Phosphorus
Electron affinity: 72 kJ/mol

Calcium
Electron affinity: 2.4 kJ/mol

Gadolinium
Electron affinity: 20 kJ/mol

Lutetium
Electron affinity: 23 kJ/mol